chiolite-type Na5Cr3F14 / r²SCAN+U / mean atomic volume: 12.3 A^3/atom [measured: volume = 12.55 Å³/atom (293 K, diffraction)]
Sn5Ge2Si5 (space group Pm), point defect Pb_Sn (next to 1 Ge and 3 Sn), 1 of 10 replaced / r²SCAN / energy of substitution: 0.51 eV
amorphous Si65Al25B10 oxynitride with 50% N / r²SCAN (remark: a learned potential made the glass) / ε_s: 7.485
ThTiSi3 (space group P6_3/mmc) / r²SCAN / real part of the dielectric function at 633 nm: 6.4 / imaginary part of the relative permittivity at 633 nm: 25